Computed values

HSE06 gives ZrNiIrAl (F-43m) a computed direct band gap of 1.28 eV.
HSE06 predicts that Cd5ZnO6 (C2/m) has a computed direct band gap of 1.07 eV, a computed fundamental gap including spin–orbit effects of 1.02 eV and a computed lowest direct energy gap with spin–orbit effects of 1.06 eV. Measurements on Cd5ZnO6 (alloy, Fm-3m) find an optical gap of 2.88 eV (film, optical absorption).
HSE06 predicts that EuZnCl4 (I41/a) has a computed direct band gap of 3.36 eV.
HSE06 gives Zr7I6Br8 (R3) a computed direct band gap of 1.15 eV.
HSE06 gives PbIn2I2Cl2 (C2/m) a computed direct band gap of 1.97 eV, a computed fundamental gap including spin–orbit effects of 1.67 eV and a computed lowest direct energy gap with spin–orbit effects of 1.71 eV.
HSE06 gives Ge5P12S5 (Pm) a computed direct band gap of 0.98 eV.
HSE06 gives FeTeBr7 (P1) a computed direct band gap of 2.78 eV and a computed fundamental gap including spin–orbit effects of 2.62 eV.
HSE06 gives EuZnIO6 (P312) a computed direct band gap of 2.75 eV.
HSE06 predicts that CuMgRhO4 (Imma) has a computed direct band gap of 0.22 eV.
r2SCAN predicts that Sr3EuN2Cl2 (Cm) has a computed direct band gap of 0.09 eV.
r2SCAN gives Rb2Th(AsO4)2 (P21/c) a computed direct band gap of 5.02 eV and a computed fundamental gap including spin–orbit effects of 4.98 eV.
MS2 predicts that ZnSc2S4 (Fd-3m) has a computed direct band gap of 0.92 eV. In the lab, ZnSc2S4 (Fd-3m) shows a band gap of 2.07 eV (powder, diffuse reflectance).